Compound  Symmetry  Functional  Yb spin moment [μ_B]  measured
ytterbium titanate (Yb2Ti2O7)  Fd-3m  PBE0  0.97  ordered moment = 0.87 μB (for Yb, neutron powder diffraction)